Calculated properties

According to r2SCAN+rVV10, Tl<sub>2</sub>TbDySe<sub>4</sub> (P2/m, #10) has a hole mass (normal to the ab plane) of 0.16 m_e, a hole mass (along b) of 0.44 m_e and a hole mass (along a) of 0.44 m_e.
Experimentally, Y2SiO5 (C2/c) has an optical gap of 6.69 eV (8 K). According to HSE, X2-yttrium orthosilicate (C2/c, #15) has a calculated band gap of 6.51 eV.